compound & space group & system & measured & method & mean atomic volume [Å3/atom] \\
\hline
YFe$_{5}$B$_{2}$ & Immm & - & - & DFT (r2SCAN) & 11.8 \\
CdHg4SeTe4 & Imm2 & -1% biaxial strain in the (001) plane & - & r2SCANh & 33.6 \\
V6CrGe & Pm-3 & - & - & DFT (r2SCAN) & 13.2 \\
ordered Cu$_{3}$Si$_{0.5}$Ge$_{0.5}$ & Pmm2 & under uniaxial strain of -1% in the [100] direction & - & DFT (r2SCAN) & 12.0 \\
TbNi2B2C & I4/mmm & - & volume 10.96 Å³/atom (diffraction) & DFT (r2SCAN) & 10.8 \\
BaAg$_{4}$Ge$_{2}$ & Cmmm & - & - & DFT (r2SCAN) & 21.5 \\
Rb$_{2}$SnI$_{2}$Br$_{4}$ & I4/m & - & - & r2SCAN+rVV10 & 36.1 \\
Ni$_{8}$Sn$_{2}$Sb & Immm & - & - & DFT (r2SCAN) & 13.4 \\